According to r²SCAN, Ba3GaO5 in Pnma, #62 (remark: the magnetic order is undecided) has a magnetic moment per atom of 0.11 μB/atom.
According to r²SCAN, the (112) face of HfCuSiAs in P4/nmm, #129 has a r2SCAN E_ads(H2, molecular) of -0.32 eV.
At the r2SCAN+U level, Pr2NiO4 in Cmce, #64 shows an average volume per atom of 13.3 A^3/atom. In experiments on it, the volume is 13.16 Å³/atom (diffraction).
According to r2SCAN+rVV10, EuMg5Sb4 in P-3m1 has a barycentre of the filled part of the Sb 5p band referenced to the Fermi energy of -2.88 eV.
According to r²SCAN, Zr6Ru5Al7 in P63/mcm has a minimum Ru–Al interatomic distance of 2.57 Å and a minimum Zr–Ru interatomic distance of 2.86 Å.
According to r2SCAN+rVV10 shifted to the HSE06 gap, C17H21BrO in P2_1, #4 has a static refractive index n(0) of 1.71, a high-frequency relative permittivity of 2.91, a real refractive index (589 nm) of 1.74, a long-wavelength Δn of 0.167, a Δn(589 nm) of 0.185 and an Abbe number V_d of 33.
According to r2SCAN with spin–orbit coupling, valence-band holes in Th2N2S in P-3m1, #164 has a Seebeck coefficient at 900 K and a carrier concentration of 1e+18 cm⁻³ of 734 μV/K, a Seebeck coefficient at 900 K and a carrier concentration of 1e+19 cm⁻³ of 536 μV/K, a Seebeck coefficient at 900 K and a carrier concentration of 1e+20 cm⁻³ of 337 μV/K and a Seebeck coefficient at 900 K and a carrier concentration of 1e+21 cm⁻³ of 141 μV/K.
At the r²SCAN level, melt-quenched amorphous Sb21Ge12Se50Te17 (remark: a learned potential made the glass) shows a zero-frequency dielectric constant of 20.851.
At the r²SCAN level, Ca2Pt3As in R-3m, #166 shows an imaginary part of the dielectric constant due to interband transitions at 3 eV of 9.0 and an imaginary part of the dielectric constant due to interband transitions at 5 eV of 4.9.
At the the Boltzmann equation for a metal (on r2SCAN's electron-phonon coupling, with PBEsol's spin-orbit correction) level, Hf2NbTe2 in I4/mmm, #139 shows an electronic mean free path ℓ at room temperature from r²SCAN, with any spin–orbit coupling correction included of 5.6 nm, a ρ_ph(300 K) from r2SCAN with any SOC correction of 41.64 μΩ cm, a ρ(300 K) for 8 nm × 8 nm wire (r2SCAN, SOC-corrected where applicable) of 43.9 μΩ cm, a τ_Drude (300 K, r2SCAN, SOC-corrected where applicable) of 10.2 fs, a resistivity anisotropy ρ_max/ρ_min of 6.59 and a phonon-limited resistivity along the most conductive direction at room temperature of 29.87 μΩ cm.
At the r2SCAN with spin–orbit coupling level, valence-band holes in AgBiSeS in P6_3mc, #186 (remark: The undoped crystal's own electrons and holes change the coefficient by 10 μV/K or more up to 10¹⁹ per cm³ at 600 K and up to 10²⁰ at 900 K, and the second set's often at heavier doping and lower temperature too. Those values, of which some even have their sign reversed, hang on the gap, and on giving electrons and holes the same relaxation time. r2SCAN usually makes a gap too narrow. HSE06 gives these bands a gap of 0.85 eV) shows a Seebeck coefficient at 600 K and a carrier concentration of 1e+18 cm⁻³ of 238 μV/K, a Seebeck coefficient at 600 K and a carrier concentration of 1e+19 cm⁻³ of 575 μV/K, a Seebeck coefficient at 600 K and a carrier concentration of 1e+20 cm⁻³ of 388 μV/K and a Seebeck coefficient at 600 K and a carrier concentration of 1e+21 cm⁻³ of 196 μV/K.
At the r2SCAN with HSE06 band edges level, an erbium antimonide/beryllium telluride (001) stack (remark: this method failed a lab check: a barrier's change between two contacts on one III–V crystal; this method failed a lab check: a barrier's change between two nitrides or other such compounds on Si or Ge; 4f levels left out) shows an n-type Schottky barrier of 2.03 eV and a p-type Schottky barrier of 0.38 eV.
At the r2SCAN+rVV10 level, Y5Bi3 in P6_3/mcm, #193 shows an EFG tensor eigenvalue V_zz for Bi of 15.3 ×10²¹ V/m², an EFG asymmetry parameter η at the Bi site of 0.31, an absolute value of the nuclear quadrupole coupling constant of bismuth of 156 MHz and a Bi NQR frequency ν_NQR (highest line) of 25.8 MHz.
At the r²SCAN level, Zn2Si2P3Sb in C2, #5 (at the lattice parameters of Cd2Si2P3Sb) (remark: without LO-TO splitting) shows a highest Γ-point phonon frequency of 414 1/cm.
According to r²SCAN, SrSnGeO5 in Pbam has a calculated minimum direct energy gap of 3.13 eV.
At the r²SCAN level, CaLaAg in P-62m, #189 shows an EFG tensor eigenvalue V_zz for Ca of 0.48 ×10²¹ V/m², an EFG asymmetry parameter η at the Ca site of 0.64, an absolute value of the nuclear quadrupole coupling constant of calcium of 0.477 MHz, a Ca NQR frequency ν_NQR (highest line) of 0.098 MHz, an EFG tensor eigenvalue V_zz for La of -3.45 ×10²¹ V/m² and an EFG asymmetry parameter η at the La site of 0.99.
At the r²SCAN level, a neutral Cd vacancy in CdZnS2 in Pmc21 (Cd-rich) shows a variation of the total magnetic moment of 0.0 μ_B.
At the HSE06+D3 level, C4H6N2Te3 in P2_1/c, #14 shows an average distance from the Te site to its first coordination shell of 2.082 Å.
According to non-SCC DFTB (tight binding), SiO2 in I4_1/amd, #141 has a relative energy E_rel (reference: C2/m structure) of 101.3 meV/atom.
At the r²SCAN level, Ba3LaInO6 in R-3c shows a centre of the most intense infrared absorption band of 223 1/cm, a highest infrared intensity among the vibrational modes of 2643 km/mol, a total infrared absorption intensity of 8154 km/mol and a max. polar LO freq. of 500 1/cm.
At the HSE06 with spin–orbit coupling level, the In0.0625Ga0.9375As/In0.8125Al0.1875As0.0625P0.9375 interface, pseudomorphic on In0.0625Ga0.9375As(001) shows a CBM of In0.8125Al0.1875As0.0625P0.9375 relative to In0.0625Ga0.9375As of 0.187 eV, a VBM of In0.0625Ga0.9375As relative to In0.8125Al0.1875As0.0625P0.9375 of 0.435 eV, a calculated energy gap of In0.0625Ga0.9375As of 1.169 eV and a calculated energy gap of In0.8125Al0.1875As0.0625P0.9375 of 1.791 eV.
At the PBEsol level, LiTiTe2 in P-3m1, #164 (at the lattice parameters of LiScTe2) shows a lowest Γ-point phonon frequency excluding acoustic modes (imaginary reported as negative) of 96.75 1/cm.
According to r2SCAN+rVV10, NaZr3Te6 in P-3m1, #164 has an average volume per atom of 29.6 A^3/atom.
At the PBEsol level, V4C2SSe in P-6m2 (on the lattice of Ti4C2SSe) shows a N(E) within ~0.2 eV of E_F of 0.775 states/eV per atom.
At the r2SCAN with HSE06 band edges level, antisite boron on the phosphorus sublattice in wurtzite BP (Δμ at the growth limit of lowest defect ΔH_f) (remark: further charges may be stable) shows a defect formation energy E^f for a mid-gap Fermi level of 2.40 eV.
According to r²SCAN, NaBa3NbO6 in R-3c, #167 has a max. polar LO freq. of 611 1/cm.
According to r2SCAN+rVV10, Ba3Sb2F in Cmcm, #63 has a Fermi-level DOS including spin-orbit effects of 0.28 per eV per atom.
At the r²SCAN level, TaCu2Zn in P4mm, #99 shows a CIELAB lightness of 73, a redness (a*) of 10, a b* of 4 and a chroma C* of 11.
At the r²SCAN level, V3W4Mo4 in C2/m, #12 shows a mean Bader basin volume V_Bader of V of 10.8 Å³, a mean Bader basin volume V_Bader of W of 17.4 Å³ and a mean Bader basin volume V_Bader of Mo of 16.0 Å³.
According to r2SCAN shifted to the HSE06 gap, K2RuTe3O12 in R-3m, #166 has an ordinary refractive index at 589 nm of 2.06 and an index of refraction along c at a wavelength of 589 nm of 2.35.
According to r²SCAN, Zr5Sn3C in P63/mcm has a CIELAB lightness of 76, a redness (a*) of -3, a b* of 3 and a chroma C* of 4.
At the r2SCAN+rVV10 level, LaCuTe2 in P2_1/c, #14 shows a conduction-band density-of-states effective mass of 0.59 mₑ, an effective conduction band density of states (300 K) of 1.1e+19 cm⁻³, an energy of the next conduction band above the lowest one of 0.15 eV, a hole effective mass m_h* of 0.39 mₑ, a density of states effective mass of holes of 0.53 mₑ and an effective density of states at the valence band edge at room temperature of 9.7e+18 cm⁻³.